First-principles data

At the r²SCAN+rVV10 level, orthorhombic Rb3SeS2 in Immm shows a magnetic moment per atom of 0.00 μB/atom.
According to r²SCAN with HSE06 band edges, antisite In on the La sublattice in orthorhombic SrLaInO4 in Pca2_1 has a zero-phonon line for hole capture in charge state -2 of 2.85 eV, a relaxation energy for hole capture in charge state -2 of 1.27 eV, a ⟨ħω⟩ (h⁺ capture, initial q = -2) of 37 meV, a Huang–Rhys factor (lower bound) for hole capture in the -2 charge state of 34.0, a classical activation energy for non-radiative capture of a hole by the defect with charge -2 of 0.50 eV and a PL peak position for radiative hole capture by the -2 charge state of 1.59 eV.
At the r²SCAN+rVV10 level, cubic LiIn5S8 in F-43m shows a ρ of 4.43 g cm⁻³, a decomposition energy (negative if stable) of -18 meV per atom and a crystal binding energy relative to isolated atoms of 3.69 eV/atom.
According to r²SCAN+U shifted to the HSE06 gap, monoclinic RbUCl5 in C2/c has a direct-transition absorption onset at α = 1 × 10⁴ cm⁻¹ of 4.53 eV, a calculated absorption onset relative to the band gap of 1.15 eV, a direct-transition absorption onset at α = 10 × 10⁴ cm⁻¹ of 4.92 eV, a direct-transition absorption coefficient α(589 nm) of 0.00 per μm and a limiting efficiency of a 0.5-micrometre-thick solar cell based on the direct absorption spectrum of 0.1 %.
According to an optimally tuned hybrid with spin-orbit coupling, tetragonal barium trisulfide (BaS3) in P-42_1m has a calculated band-gap energy of 2.94 eV. When BaS3 (P-421m) is measured, the band gap is 2.6 eV (film, 295 K, optical transmission).
According to HSE06, tetragonal TiPt4Al3 in P4/mmm has a calculated band-gap energy of 0.00 eV.
According to r2SCAN, hexagonal diplatinum silicide has a formation energy of -0.65 eV/atom. Experiment gives Pt2Si (I4/mmm) a formation enthalpy of -190 kJ/mol (298.15 K, calorimetry).
At the r2SCAN level, LiHf(CO3)(PO4) in Pmn21 shows a closest C–O contact distance of 1.23 Å, a closest P–O contact distance of 1.52 Å, a closest Li–O contact distance of 1.88 Å and a closest Hf–O contact distance of 1.99 Å.
At the r²SCAN+rVV10 level, Ba2Bi2O7 in C2/m (-3.6% biaxial strain in the (010) plane, other dimensions held) shows a calculated lowest direct bandgap of 1.847 eV.
According to r²SCAN+rVV10, monoclinic PtGeSeS2 in C2/m has an ω_max of 417 cm^-1, a maximum ωLO(Γ) of 415 cm^-1, a phonon band centre of 212 cm^-1, a Debye temp. (from avg. phonon frequency) of 406 K, a width of the largest phonon bandgap of 25 cm^-1 and an E_ZPE of 39.4 meV per atom.
According to r2SCAN, orthorhombic BaAg3Al5 in Cmcm has a mean atomic volume of 20.8 Å³ per atom.
At the r2SCAN level, Heusler Rh2MnGe in Fm-3m shows a plasma frequency anisotropy ωp,mid/ωp,max along the principal axes of 1, a solar absorptivity of a planar surface of 50 %, a light transmittance τv of a layer of thickness 10 nm under daylight illumination of 28 %, a −ε1/ε2 at 633 nm of 0.00, a R(633 nm) of 46 % and a polarised reflectance contrast ΔR at 633 nm of 0 points.
According to r²SCAN+rVV10 with HSE06 band edges, Fm-3m SrF2(111) on R-3m KErS2(0001) (remark: 4f levels left out) has an Ev(SrF2) - Ev(KErS2) of -6.38 eV and an Ec(SrF2) - Ec(KErS2) of -0.511 eV.
According to r²SCAN+rVV10, tetragonal KPdAsS4 in I4/mcm has a formation energy of -0.57 eV/atom.
According to r2SCAN, tetragonal NiPd5As in P4/mmm has a closest Pd–As contact distance of 2.49 Å, a closest Ni–Pd contact distance of 2.74 Å and a Pd–Pd nearest-neighbor distance of 2.74 Å.
At the HSE06 + SOC level, conduction electrons in tetragonal KAlTe2 in I4/mcm shows a maximum power factor divided by relaxation time at room temperature of 7.4 ×10¹⁰ W/(m K² s), a maximum power factor divided by relaxation time at 600 K of 22 ×10¹⁰ W/(m K² s) and a maximum power factor divided by relaxation time at 900 K of 35 ×10¹⁰ W/(m K² s).
At the r2SCAN level, monoclinic Y2Rh2Al3 in C2/m shows a real part ε1 of the complex permittivity for 633 nm light of -3.9 and an imaginary dielectric function ε2(633 nm) of 14.
At the r2SCAN level, V3GaH3 in Pm-3n shows a mean atomic volume of 8.8 Å³ per atom.
According to r²SCAN+rVV10, orthorhombic CsCuSe4 in P2_12_12_1 has a Cu quadrupolar coupling magnitude of 13.1 MHz and a highest zero-field quadrupole resonance frequency of the Cu nuclei of 6.81 MHz.
According to MACE-MPA-0 (a learned potential that was trained on PBE), at its own relaxed structure and not DFT's, α-tetraphosphorus trisulfide has a formation energy of -0.16 eV/atom. Experimentally, it has a formation enthalpy of -53.5 kcal/mol (298 K).
At the HSE06 + SOC level, conduction electrons in monoclinic Y7ScO12 in C2/c shows a Seebeck coefficient (1e+18 cm⁻³ doping, 600 K) of -516 uV/K, a Seebeck coefficient (1e+19 cm⁻³ doping, 600 K) of -320 uV/K, a Seebeck coefficient (1e+20 cm⁻³ doping, 600 K) of -142 uV/K and a Seebeck coefficient (1e+21 cm⁻³ doping, 600 K) of -30 uV/K.
At the HSE06 level, cubic Sr3BiI3 in Pm-3m shows a calculated direct band gap of 1.85 eV, a calculated band gap including spin-orbit coupling of 1.34 eV and a calculated minimum direct band gap with spin-orbit coupling of 1.34 eV.
At the r2SCAN level, orthorhombic La2CoPt in Amm2 shows a La 5d orbital occupancy per atom of 2.3, an occupied La 5d band centre relative to EF of -2.10 eV, a La 4f orbital occupancy per atom of 0.2, an occupied La 4f band centre relative to EF of -1.75 eV, a Co 3d orbital occupancy per atom of 7.8 and an occupied Co 3d band centre relative to EF of -1.55 eV.
According to phonons alone in r²SCAN, at 300 K, tetragonal ordered Hf0.5Zr0.5C in P4/mmm has an electron mean free path λ at room temperature (r2SCAN) of 21.8 nm.